Computed values

Crystal & Symmetry & Theory & Result & measured \\
\hline
rhombohedral Ni$_6$V$_2$O$_9$ & R$\bar{3}$ & r2SCAN+U & shear elastic modulus 97 GPa; Young's modulus 248 GPa & - \\
hexagonal V$_4$C$_2$AsP & P$\bar{6}$m2 & r²SCAN & shear elastic modulus 145 GPa; Young's modulus 358 GPa; Poisson ratio 0.24; theoretical density 6.08 g/cm³; bulk modulus under hydrostatic loading 226 GPa; universal anisotropy factor A$_U$ 0.31 & - \\
hexagonal Ru$_2$B$_3$ & P6$_3$/mmc & r²SCAN & shear elastic modulus 190 GPa; Young's modulus 475 GPa & - \\
CaNi2O4 & C2/c & r2SCAN+U & shear elastic modulus 35.8 GPa; Young's modulus 97.4 GPa; Poisson ratio 0.36; theoretical density 4.74 g/cm³; bulk modulus under hydrostatic loading 84.1 GPa; universal anisotropy factor A$_U$ 5.7 & - \\
monoclinic Cu(OH)Cl & P2$_1$/c & r2SCAN+rVV10 & shear elastic modulus 21.9 GPa; Young's modulus 57.4 GPa; Poisson ratio 0.31; theoretical density 3.84 g/cm³; bulk modulus under hydrostatic loading 50.1 GPa; universal anisotropy factor A$_U$ 1.2 & bulk modulus = 49.2 GPa (monoclinic Phase-I, powder, 300 K, high-pressure synchrotron XRD); Cu(OH)Cl (hexagonal): density = 3.78 g/cm³ \\
orthorhombic ScMgGa$_2$ & Amm2 & r²SCAN & shear elastic modulus 38 GPa; Young's modulus 97 GPa & - \\
tetragonal Ba$_2$ZnGa$_3$Ge$_4$ & P$\bar{4}$m2 & r²SCAN & shear elastic modulus 31.4 GPa; Young's modulus 79.7 GPa; Poisson ratio 0.27; theoretical density 6.17 g/cm³; bulk modulus under hydrostatic loading 57.2 GPa; universal anisotropy factor A$_U$ 0.88 & - \\
triclinic FeHg$_7$As$_8$P$_8$ & P1 & r2SCAN+rVV10 & shear elastic modulus 17 GPa; Young's modulus 44 GPa & - \\
monoclinic Sc$_3$SbSe$_6$ & C2/m & r2SCAN+rVV10 & shear elastic modulus 33 GPa; Young's modulus 81 GPa & - \\
YO(OH) & P21/m & r2SCAN+rVV10 & shear elastic modulus 61 GPa; Young's modulus 157 GPa & - \\
trigonal Ti$_3$TaIn$_2$C$_2$ & P3m1 & r²SCAN & shear elastic modulus 109 GPa; Young's modulus 263 GPa; Poisson ratio 0.21; theoretical density 7.96 g/cm³; bulk modulus under hydrostatic loading 151 GPa; universal anisotropy factor A$_U$ 0.04 & - \\
rhombohedral Sr$_3$V$_2$O$_8$ & R$\bar{3}$m & r²SCAN & shear elastic modulus 39 GPa; Young's modulus 102 GPa & - \\
orthorhombic Sr$_2$NiHfS$_5$ & Cmc2$_1$ & r²SCAN & shear elastic modulus 26.6 GPa; Young's modulus 68.1 GPa; Poisson ratio 0.28; theoretical density 4.70 g/cm³; bulk modulus under hydrostatic loading 50.2 GPa; universal anisotropy factor A$_U$ 0.67 & - \\
rhombohedral CrF$_3$ & R$\bar{3}$c & r2SCAN+U & shear elastic modulus 16 GPa; Young's modulus 41 GPa & - \\
hexagonal Ca$_2$PtGe$_3$ & P6/mmm & r²SCAN & shear elastic modulus 45.3 GPa; Young's modulus 112 GPa; Poisson ratio 0.24; theoretical density 6.25 g/cm³; bulk modulus under hydrostatic loading 63.7 GPa; universal anisotropy factor A$_U$ 0.91 & - \\
Y2Pd4InGe3 & P-4m2 & r²SCAN & shear elastic modulus 33.7 GPa; Young's modulus 92.3 GPa; Poisson ratio 0.37; theoretical density 8.19 g/cm³; bulk modulus under hydrostatic loading 117 GPa; universal anisotropy factor A$_U$ 0.38 & - \\
orthorhombic FePd$_5$Pt$_6$ & Cmmm & r²SCAN & shear elastic modulus 74.4 GPa; Young's modulus 201 GPa; Poisson ratio 0.35; theoretical density 16.3 g/cm³; bulk modulus under hydrostatic loading 224 GPa; universal anisotropy factor A$_U$ 0.76 & - \\
triclinic C$_{14}$H$_{18}$N$_2$Ni$_2$O$_{14}$ & P$\bar{1}$ & r2SCAN+U+rVV10 & shear elastic modulus 16.5 GPa; Young's modulus 42.4 GPa; Poisson ratio 0.29; theoretical density 2.07 g/cm³; bulk modulus under hydrostatic loading 25.7 GPa; universal anisotropy factor A$_U$ 6.1 & - \\
triclinic Be$_2$Zn$_7$As$_6$ & P$\bar{1}$ & r²SCAN & shear elastic modulus 35 GPa; Young's modulus 90 GPa & - \\
orthorhombic YF$_3$ & Cmcm & r²SCAN & shear elastic modulus 53.5 GPa; Young's modulus 139 GPa; Poisson ratio 0.30; theoretical density 5.06 g/cm³; bulk modulus under hydrostatic loading 116 GPa; universal anisotropy factor A$_U$ 0.54 & YF3 (orthorhombic YF3 type, Pnma): density = 5.069 g/cm³ (X-ray density, X-ray diffraction) \\
trigonal Sr$_3$Au$_4$Zn$_2$In$_2$ & P$\bar{3}$m1 & r²SCAN & shear elastic modulus 14.7 GPa; Young's modulus 40.2 GPa; Poisson ratio 0.37; theoretical density 8.22 g/cm³; bulk modulus under hydrostatic loading 47.0 GPa; universal anisotropy factor A$_U$ 0.28 & - \\
CaAl2SiO6 & C2 & r²SCAN & shear elastic modulus 88.4 GPa; Young's modulus 222 GPa; Poisson ratio 0.25; theoretical density 3.44 g/cm³; bulk modulus under hydrostatic loading 148 GPa; universal anisotropy factor A$_U$ 0.23 & CaAl2SiO6 (CaTs pyroxene, monoclinic, C2/c): density = 3.43 g/cm³ \\
CaAl2Si2-type BaCd$_2$As$_2$ & - & r²SCAN & shear elastic modulus 30 GPa; Young's modulus 75 GPa & - \\
Li3WO4(OH) & P-1 & r²SCAN & shear elastic modulus 41 GPa; Young's modulus 103 GPa & - \\
monoclinic Mn$_3$RhAs$_4$ & P2/m & r²SCAN & shear elastic modulus 44 GPa; Young's modulus 113 GPa & - \\
La2Fe3 & P-3m1 & r2SCAN+rVV10 & shear elastic modulus 16.8 GPa; Young's modulus 43.2 GPa; Poisson ratio 0.28; theoretical density 6.48 g/cm³; bulk modulus under hydrostatic loading 18.2 GPa; universal anisotropy factor A$_U$ 3.4 & - \\
rhombohedral AlZrN$_2$ & R$\bar{3}$m & r²SCAN & shear elastic modulus 159 GPa; Young's modulus 396 GPa & - \\
C20H25NO5 & P1 & r2SCAN+rVV10 & shear elastic modulus 5.1 GPa; Young's modulus 13.4 GPa; Poisson ratio 0.32; theoretical density 1.42 g/cm³; bulk modulus under hydrostatic loading 12.0 GPa; universal anisotropy factor A$_U$ 0.80 & - \\
Sr2ZnP & Amm2 & r2SCAN+rVV10 & shear elastic modulus 29.4 GPa; Young's modulus 71.7 GPa; Poisson ratio 0.22; theoretical density 4.12 g/cm³; bulk modulus under hydrostatic loading 42.9 GPa; universal anisotropy factor A$_U$ 0.23 & - \\
BaReH9 & Cmcm & r²SCAN & shear elastic modulus 17.3 GPa; Young's modulus 44.2 GPa; Poisson ratio 0.28; theoretical density 4.88 g/cm³; bulk modulus under hydrostatic loading 33.0 GPa; universal anisotropy factor A$_U$ 0.18 & BaReH9 (P63/mmc): density = 4.86 g/cm³, bulk modulus = 23.9 GPa (powder, X-ray diffraction in a diamond anvil cell to 33 GPa) \\
hexagonal CaC$_{12}$ & P6/mmm & r2SCAN+rVV10 & shear elastic modulus 104 GPa; Young's modulus 254 GPa; Poisson ratio 0.22; theoretical density 2.48 g/cm³; bulk modulus under hydrostatic loading 64.2 GPa; universal anisotropy factor A$_U$ 75 & - \\
orthorhombic MnP$_2$ & Pnnm & r²SCAN & shear elastic modulus 112 GPa; Young's modulus 254 GPa & - \\